Simulation summary

Formula; Space group; System; Functional; Remark; Theoretical band gap [eV]; experiment
N-wollastonite (YSiO₂N); C2/c, no. 15; -; DFT-HSE06; -; 5.77; -
TiPt₂S₃Se₃; P3m1, no. 156; -; HSE06+D3; -; 0.76; -
HfZrO₄; P2₁, no. 4; superlattice with 4/4 periodicity; DFT-HSE06; -; 5.26; -
BaSrCu₂S₃; P2₁2₁2₁, no. 19; -; DFT-r2SCAN; -; 1.61; -
C₁₈H₁₂; P2₁/c, no. 14; -; r2SCAN+rVV10; -; 1.58; -
C₁₆H₁₅N₃O₂; Cc, no. 9; -; DFT-HSE06; -; 3.54; -
ZrMoC₂; P6₃/mmc, no. 194; -; WC; -; 0.00; -
Cs₂CdSiO₄; Pca2₁, no. 29; -; DFT-HSE06; -; 4.65; -
KCuTiTeSe₂; Cmcm, no. 63; -; DFT-HSE06; -; 0.00; -
Rb2PdF3Br; Amm2; (110) surface, 7.2 Å film; HISS; doubtful: the cells may differ in a second way, such as a distortion that only some of them made, so their differences needn't come from the stated change; 4.51; -
Bi2MgO4; P42/mbc; -; DFT-HSE06; -; 3.31; -
LaZrF₇; P2₁, no. 4; -; DFT-HSE06; -; 8.59; -
Ba₆Hf₅TiO₁₈; C2/m, no. 12; -; DD-r2SCANH with spin-orbit coupling; -; 5.04; -
GaAl₂N₃; Immm, no. 71; uniaxial strain ε = -1.6% along [010]; LDA (VWN); -; 2.66; GaAl2N3 (alloy, P63mc): band gap 4.87 eV (film, optical transmittance and reflectance)
Ni₀.₆₂₅Zn₀.₃₇₅WO₄; P2/c, no. 13; statistically disordered mixed crystal; DFT-HSE06; -; 4.13; -
AgGa₀.₉Al₀.₁O₂; R-3m, no. 166; statistically disordered mixed crystal; DFT-HSE06; -; 2.11; -